DFT results

HSE06 run on zinc-blende gallium(III) arsenide (space group F4̄3m), S_As-V_As associate (remark: the host may rearrange around S_As–v_As(0); S_As–v_As can rearrange into a lower defect; v_As can rearrange into a lower defect) finished: pairing energy (energy released on pairing) for S_As⁺¹ + V_As⁻¹ → (S_As-V_As)⁰ = 0.56 eV
r2SCAN run on Pd₈Fe₂V (space group C2/m) finished: DOS at EF = 0.62 per eV per atom
r²SCAN+rVV10 run on In₂CuPSe₂ (space group I4̄m2) finished: average net Bader charge per Cu atom = 0.41 e, average net Bader charge per In atom = 1.04 e, average net Bader charge per P atom = -0.95 e, average net Bader charge per Se atom = -0.76 e
r²SCAN+rVV10 run on BiO₂(100) covered by tetragonal ZrO₂(100) finished: work per unit area to separate the interface into two free surfaces = 1.24 J m-2, minimum atom–atom distance between film and substrate = 2.07 Å, interface dipole (ID) = 0.405 eV
SevenNet-0+D3(BJ) (machine-learned potential) run on BS (space group Fmm2) (remark: without LO-TO splitting) finished: highest optical phonon frequency at Γ = 776 cm-1 [experiment: BS (rhombohedral, gamma-GaS type, R-3m): highest zone-centre phonon 1047 cm⁻¹ (powder, 300 K, Raman spectroscopy)]
r²SCAN+rVV10 run on InBiTe₂ (space group R3m) finished: cell volume per atom = 34.2 Å³/atom
r²SCAN+rVV10 with HSE06 band edges run on rock-salt strontium sulphide, point defect Cr_Sr, in the growth that favours it most finished: formation energy in the +3 charge state with the Fermi level at the valence band maximum = 0.70 eV, formation energy in the +1 charge state with the Fermi level at the valence band maximum = -0.28 eV, formation energy in the 0 charge state with the Fermi level at the valence band maximum = 1.39 eV, formation energy in the -1 charge state with the Fermi level at the valence band maximum = 4.16 eV
r2SCAN run on Ga₃Zr₄ (space group P6/mmm) finished: shortest Zr–Zr distance = 2.56 Å, shortest Ga–Ga distance = 2.70 Å, first-neighbor distance r(Zr–Ga) = 3.03 Å
r2SCAN run on Rh₄PrB₄ (space group P4₂/nmc) finished: imaginary part of the interband dielectric function at 0.5 eV = 54, imaginary part of the interband dielectric function at 0.75 eV = 38, imaginary part of the interband dielectric function at 1 eV = 28, imaginary part of the interband dielectric function at 1.25 eV = 31, imaginary part of the interband dielectric function at 1.5 eV = 28, imaginary part of the interband dielectric function at 2 eV = 19
r²SCAN+rVV10 run on TaFrBr₆ (space group C2/c) finished: average electron effective mass = 2.60 m₀
r2SCAN run on NiBi₄S₇ (space group C2/m) finished: elastic constant C11 = 67.2 GPa, elastic constant C12 = 26.8 GPa, elastic constant C13 = 21.5 GPa, elastic constant C22 = 101 GPa, elastic constant C23 = 17.7 GPa, elastic constant C33 = 59.0 GPa
r2SCAN run on Al₃C₂ (space group P3̄m1) finished: heat of formation = -0.17 eV per atom
r²SCAN+rVV10 run on (101) ZrTbSb surface (space group I4/mmm), terminated by a half-occupied layer of Tb over Zr finished: work function = 3.38 eV
r2SCAN run on Ni₉Se₈ (space group Fm3̄m) finished: heat of formation = -0.31 eV per atom
r²SCANh run on CsGdCdSe3 (space group Cmcm), on the r2SCAN+rVV10 structure finished: theoretical band-gap energy = 3.25 eV [experiment: band gap 2.54 eV (single crystal, (001) face)]
r²SCAN with HSE06 band edges run on Hf₂ON₂ (space group P1), point defect Si_N, site 1a at 0.74 0.49 0.95 (remark: further charges may be stable) finished: no-phonon line energy for hole trapping by the defect in charge state -1 = 2.97 eV, structural relaxation energy after a defect of charge -1 captures a hole = 0.48 eV, mean phonon energy ħω for hole capture at q = -1 = 58 meV, Huang–Rhys factor (lower bound) for hole capture in the -1 charge state = 8.2, classical NMP hole-capture barrier (initial charge state -1) = 3.27 eV, PL band maximum ħω_max for radiative capture of a VBM hole in charge state -1 = 2.50 eV